1. BrSSb (Pnma), using the r2SCAN-rVV10 relaxed structure: G0W0@r²SCAN calculated min. direct gap 2.85 eV; vs measured: band gap 2.22 eV (SbSI type)
2. N<sub>4</sub>Th<sub>3</sub> (R-3m): HSE06 calculated min. direct gap 2.86 eV, calculated band gap with SOC 2.28 eV, calculated min. direct gap (incl. SOC) 2.76 eV; vs measured: band gap 1.7 eV